Within PET-OMat-S (machine-learned potential), L10 NiCu (space group P4/mmm) is found to have a lowest zone-centre optic mode frequency (negative when imaginary) of 198.4 cm⁻¹. Within r2SCAN-D4, ATS-SiO<sub>2</sub> (340 K, 6 bar) (single-component Cl<sub>2</sub>) is found to have a heat of adsorption (−ΔH<sub>ads</sub>) of 26.7 kJ/mol. ZnBe<sub>4</sub>S<sub>5</sub> (space group Cm) (temperature: 300, bands: hse06, carriers: holes, doping: 19) was studied in strained cells' stresses (r2SCAN), where its longitudinal modulus M passed to AMSET equals 173 GPa. Within PBEsol, B1 ScP is found to have a Drude plasma energy ħω_p averaged over directions of 3.230 eV, an orientationally averaged ρλ figure of merit of 35.37 10⁻¹⁶ Ω m², a ν<sub>H</sub> of 0.235, a v<sub>L</sub> (polycrystal) of 7.463 km/s, a polycrystalline transverse sound velocity of 4.392 km/s and a θ<sub>D</sub> from the mean sound velocity of 552.2 K. Within HSE06, C (space group R-3m) (ε<sub>biax</sub> = -3% in the (0001) plane) is found to have a calculated band gap of 0.0 eV. When unstrained C (diamond, Fd-3m) is measured, the band gap is 5.47 eV. Within r²SCAN, AcMnGe (space group P4/nmm) is found to have a ΔE<sub>f</sub> of -0.6 eV/atom. Within PBEsol, ZrTi<sub>2</sub>TaN<sub>4</sub> (space group P4mm) (remark: without LO-TO splitting) is found to have a highest optical phonon frequency at Γ of 618 cm⁻¹. Within PBE, Cd<sub>3</sub>HgZn<sub>2</sub>Se<sub>6</sub> (space group P3m1) (ε<sub>biax</sub> = -0.75% in the (0001) plane) is found to have an E<sub>strain</sub> of 0.949 meV atom⁻¹ and an average in-plane stress (σ<sub>xx</sub> + σ<sub>yy</sub>)/2 (tensile > 0) of -0.645 GPa. Within r²SCAN, Mg<sub>3</sub>Pd<sub>2</sub>AgH<sub>3</sub> (space group Pmmm) is found to have a magnetization M of 0.0 Bohr magnetons per atom. Within PBE, tetragonal PbTiO<sub>3</sub> is found to have an ε(0) of 33. Measurements on it find a static permittivity of 200 (tetragonal perovskite, 298 K). Within r2SCAN+rVV10, YGeTe<sub>3</sub> (space group R-3) is found to have a density of 5.38 g/cm³, an energy above the convex hull of competing phases of 2 meV atom⁻¹ and a cohesive energy of the solid of 4.06 eV/atom. Within PET-OMat-S (machine-learned potential), AlB2-type MgB<sub>2</sub> (at 5 gigapascals) is found to have a lowest zone-centre optic mode frequency (negative when imaginary) of 340.6 cm⁻¹. Within PBE+D3(BJ), Al (space group Fm-3m) (-1% biaxial strain in the (110) plane) (remark: doubtful: the k-mesh, or the interpolation on it, may be too coarse) is found to have an E<sub>strain</sub> of 0.829 meV atom⁻¹ and an average in-plane stress (σ<sub>xx</sub> + σ<sub>yy</sub>)/2 (tensile > 0) of -1.087 GPa. LiRhF<sub>4</sub> (space group Cmmm) (temperature: 300) was studied in Boltzmann equation in PET-MAD, on a structure that the potential relaxed and DFT didn't, where its directionally averaged lattice contribution to the thermal conductivity at 300 K (MLFF + BTE) equals 10.05 W/m-K, its phonon thermal conductivity in the direction of highest conductivity at 300 K from Boltzmann transport calculations with an ML potential equals 20.98 W/m-K, its min. principal κ<sub>L</sub> (300 K, BTE, MLIP) equals 2.02 W/m-K, its lattice thermal conductivity anisotropy ratio κ<sub>max</sub>/κ<sub>min</sub> at 300 K (BTE, machine-learned potential) equals 10.40, its mean phonon thermal conductivity κ<sub>ph</sub> at 300 K for isotopically pure material (Boltzmann transport, machine-learned force field) equals 10.07 W/m-K and its MLIP-predicted mean relative line width of the phonon modes at 300 K from the Peierls-Boltzmann equation equals 3.3 %. Within MS2, ZrScN<sub>2</sub> (space group P4/mmm) is found to have a calculated band gap of 0.0 eV. LuIrGa (space group Pnma) (ISPIN = 1) was studied in r²SCAN, where its calculated band gap equals 0.0 eV. Within r²SCAN, Ce<sub>2</sub>Fe<sub>4</sub>SiP<sub>3</sub> (space group P4mm) is found to have a density of 6.95 g/cm³, an energy above the convex hull of competing phases of 81 meV atom⁻¹, a cohesive energy of the solid of 4.94 eV/atom and a total density of states (TDOS) at E<sub>F</sub> of 0.42 per eV per atom. KLa<sub>2</sub>FeO<sub>4</sub> (space group P-3m1) was studied in r²SCAN, where its density equals 4.91 g/cm³, its energy above the convex hull of competing phases equals 132 meV atom⁻¹ and its cohesive energy of the solid equals 5.75 eV/atom. Within r²SCAN, monoclinic WCdPb$_{2}$O$_{6}$ (space group Pc, no. 7) is found to have a ΔE<sub>f</sub> of -1.7 eV/atom. Within r2SCANh, tetragonal SrCuO<sub>2</sub> is found to have an atomic volume of 13 Å^3/atom. Eu<sub>3</sub>(BO<sub>3</sub>)<sub>2</sub> (space group R-3m) was studied in r²SCAN, where its density equals 6.31 g/cm³, its energy above the convex hull of competing phases equals 65 meV atom⁻¹, its cohesive energy of the solid equals 6.25 eV/atom and its total density of states (TDOS) at E<sub>F</sub> equals 0.20 per eV per atom. Experimentally, Eu3(BO3)2 (rhombohedral, R-3c) has a density of 6.31 g/cm³ (single crystal). body-centered tetragonal BN was studied in r2SCAN+D4, where its ΔE<sub>f</sub> equals -1.3 eV/atom. As measured, BN (phase not stated) has a formation enthalpy of -254.1 kJ/mol (298 K). Within r²SCAN, marcasite-type RuP<sub>2</sub> is found to have an atomic volume of 15 Å^3/atom. Measurements on it find a volume of 14.42 Å³/atom (diffraction). Within PET-OMAD-S (machine-learned potential), ordered Zr<sub>0.375</sub>Ti<sub>0.625</sub>Si (space group Pmm2) is found to have a lowest zone-centre optic mode frequency (negative when imaginary) of -92.30 cm⁻¹. SrB<sub>2</sub>C<sub>2</sub> (space group P4/mbm) was studied in r2SCAN+rVV10, where its density equals 3.75 g/cm³, its cohesive energy of the solid equals 6.37 eV/atom and its total density of states (TDOS) at E<sub>F</sub> equals 0.088 per eV per atom. Within r2SCAN+U, Cs<sub>3</sub>CrF<sub>5</sub> (space group P4/mmm) (remark: the magnetic order is undecided) is found to have a magnetization M of 0.4 Bohr magnetons per atom. Within PET-OMat-S (machine-learned potential), MnFeCoNi (space group Pmm2) is found to have a Voigt–Reuss–Hill shear modulus of 103.9 GPa, an aggregate Young's modulus Y (VRH) of 242.1 GPa, a ν<sub>H</sub> of 0.165, a v<sub>L</sub> (polycrystal) of 5.410 km/s, a polycrystalline transverse sound velocity of 3.428 km/s and a θ<sub>D</sub> from the mean sound velocity of 509.1 K. Experiment gives MnFeCoNi (Fm-3m) a shear modulus of 77 GPa (polycrystal) and a Poisson's ratio of 0.22 (polycrystal). Within r²SCAN, hexagonal MnNiGe (space group P6<sub>3</sub>/mmc) is found to have a density of 7.89 g/cm³, a cohesive energy of the solid of 4.21 eV/atom and a total density of states (TDOS) at E<sub>F</sub> of 0.31 per eV per atom. Within HSE06, GeHf<sub>3</sub>O<sub>8</sub> (space group P2/m) is found to have a calculated band gap of 4.2 eV. Li<sub>2</sub>PtSb (space group F-43m) was studied in r²SCAN, where its ΔE<sub>f</sub> equals -0.7 eV/atom. Within r²SCAN, NaGaGe (space group P4/nmm) (no spin) is found to have an atomic volume of 22 Å^3/atom. WC-type ZrS was studied in r²SCAN, where its atomic volume equals 18 Å^3/atom. Measurements on ZrS (P4/nmm) find a volume of 19.88 Å³/atom (diffraction).